Computed values

Experiment gives Na3As (P63/mmc) a volume of 25.17 Å³/atom (diffraction) and a standard entropy of 130 J/(mol K) (single crystal, 298.15 K). PET-OMAD, anharmonic (SCPH), at 300 K (on a structure that the potential relaxed and DFT didn't) predicts that Na₃As (sodium arsenide) in #225 (temperature: 300) has a MLIP-based SCPH volume V at T = 300 K of 23.32 Å^3/atom and a MLP-based SCPH phonon entropy Sph at 300 K of 160.4 J/(mol K). PET-OMAD, anharmonic (SCPH), at 300 K (on a structure that the potential relaxed and DFT didn't) predicts that Bi1 F6 K3 in #146 (temperature: 300) has a MLIP-based SCPH volume V at T = 300 K of 20.35 Å^3/atom and a MLP-based SCPH phonon entropy Sph at 300 K of 354 J/(mol K). Measurements on Al2O3(H2O)3 (P21/c) find a standard entropy of 140.21 J/(mol K) (298 K). Measurements on Al(OH)3 (P21/c) find a volume of 7.64 Å³/atom (diffraction). PET-OMAD, anharmonic (SCPH), at 300 K (on a structure that the potential relaxed and DFT didn't) gives Al(OH)₃ (aluminum hydroxide) in #161 (temperature: 300) a MLIP-based SCPH volume V at T = 300 K of 6.85 Å^3/atom and a MLP-based SCPH phonon entropy Sph at 300 K of 63.0 J/(mol K). PET-OMAD, anharmonic (SCPH), at 300 K (on a structure that the potential relaxed and DFT didn't) gives Cs2 Mg1 O4 Si1 in #216 (temperature: 300) a MLIP-based SCPH volume V at T = 300 K of 17.43 Å^3/atom and a MLP-based SCPH phonon entropy Sph at 300 K of 224.8 J/(mol K).